## Fe3Ba4Se10 (001) surface [P2_1/c, monoclinic], terminated by Se over Ba
r²SCAN+rVV10 results
tensile surface stress averaged over directions: 0.5 N/m

## ClF5 [I4], (100) surface
DFT-r2SCAN results
surface energy: 0.03 J/m²

## ordered Mg0.5Zn0.5Se [Pna2_1, orthorhombic], selenium-on-zinc antisite defect (Se(Zn))
r²SCAN+rVV10 with HSE06 band edges results
unpaired electrons (charge +2): 0.00
unpaired electrons (charge +1): 1
unpaired electrons (charge 0): 0.00
unpaired electrons (charge -2): 0.00

## Gd2H2IBr3 [P3m1, trigonal]
r²SCAN+rVV10 results
field gradient Vzz (I): 11.5 ×10²¹ V/m²
field gradient's asymmetry (I): 0.00
quadrupole coupling size (I): 191 MHz
highest NQR line (I): 57.3 MHz

## K2U3O14Te2 [P-1, triclinic]
r²SCAN shifted to the HSE06 gap+SOC results
refractive index at long wavelengths: 1.90
electronic permittivity: 3.60
refractive index at 589 nm: 1.94
birefringence at long wavelengths: 0.114
birefringence at 589 nm: 0.128
Abbe number: 25

## Zn3Pt4Sc [I4/mmm, tetragonal]
DFT-r2SCAN results
mean Bader basin volume (Sc): 9.2 Å³
mean Bader basin volume (Pt): 19.4 Å³
mean Bader basin volume (Zn): 10.7 Å³

## C16H14MnN8 [P21/c]
r²SCAN+rVV10 results
magnetic moment: 0.00 μB per atom

## CuNiYLa [Amm2, orthorhombic]
DFT-r2SCAN results
density of states within about 0.2 eV of the Fermi level: 0.808 states/eV per atom
Drude plasma energy (mean over directions): 3.675 eV
resistivity times mean free path, ρλ (mean over directions): 14.28 10⁻¹⁶ Ω m²

## beta-Si3N4, hafnium dopant on a silicon site neighboring a silicon vacancy (Hf(Si)–V(Si))
DFT-HSE06 results
remark: the host may rearrange around Hf_Si–v_Si(-2); Hf_Si–v_Si(-4) may not be converged; Hf_Si–v_Si can rearrange into a lower defect
transition level above valence band (-2/-4): 2.82 eV
transition level below conduction band (-2/-4): 2.96 eV

## senarmontite (Sb2O3)
r²SCANh results
calculated least direct gap: 4.52 eV
calculated band gap with spin-orbit coupling: 4.25 eV
density: 5.36 g/cm³
energy above competing phases: -56 meV/atom
lab value: band gap 4.2 eV (senarmontite), density 5.58 g/cm³ (senarmontite); Sb2O3 (Pccn): optical gap 3.32 eV (taking the transition as direct, at an unstated temperature, by diffuse reflectance, on a powder)

## LaSnF7 [P21/c]
DFT-r2SCAN results
distance to the next valence band: 0.00 eV

## CuNb13O33 [C2/m], holes
HSE06+SOC results
remark: The holes are so heavy that they may hop rather than move in bands, which the calculation assumes
Seebeck coefficient at 600 K (doping 1e+18 per cm³): 656 μV/K
Seebeck coefficient at 600 K (doping 1e+19 per cm³): 457 μV/K
Seebeck coefficient at 600 K (doping 1e+20 per cm³): 256 μV/K
Seebeck coefficient at 600 K (doping 1e+21 per cm³): 33 μV/K

## Gd3AlO6 [Cmc21]
DFT-HSE06 results
calculated least direct gap: 5.99 eV

## SnTiNiSe3 [P2_1/m, monoclinic]
r²SCAN+rVV10 results
absorption of a small sphere in water (400 to 700 nm): 11 μm²/μm³
absorption of a small sphere in water (700 to 1350 nm): 4.2 μm²/μm³

## Ba3Al5 [P63/mmc], Ge substituting for Al (3-fold site), 1 in 20
MS-B86bl results
density of states within about 0.4 eV of the Fermi level: 0.408 states/eV per atom

## Be2GeSiAs4 [I-4, tetragonal]
r²SCAN+rVV10 results
density: 4.53 g/cm³
energy above competing phases: 0 meV/atom
cohesive energy: 3.88 eV/atom